r2SCANh predicts that α-cadmium phosphide (No. 137) (structure relaxed at the r²SCAN level) has a calculated least direct gap of 0.82 eV. Experimentally, it has a band gap of 0.5 eV (bulk). HSE06 predicts that C20H8F12N2O8Ru2 (No. 2) has a calculated least direct gap of 1.72 eV. HSE06 predicts that SrCaHgPb (F-43m) has a calculated least direct gap of 0.36 eV and a calculated band gap with spin-orbit coupling of 0.00 eV. r²SCAN gives O6Sb2W (No. 41) a calculated least direct gap of 2.03 eV and a calculated band gap with spin-orbit coupling of 1.97 eV. Experimentally, O6Sb2W (P-1) has a band gap of 2.42 eV (nanostructure, UV-vis absorption edge of a suspension). HSE06 predicts that Cu3LiO6Zr2 (No. 12) has a calculated least direct gap of 3.60 eV. r²SCAN predicts that CaAlF5 (Immm) has a calculated least direct gap of 8.06 eV. HSE06 predicts that C5H5NO3S (P21/c) has a calculated least direct gap of 4.28 eV and a calculated band gap with spin-orbit coupling of 4.26 eV. HSE06 predicts that CrSO4·5H2O (P-1) has a calculated least direct gap of 4.13 eV.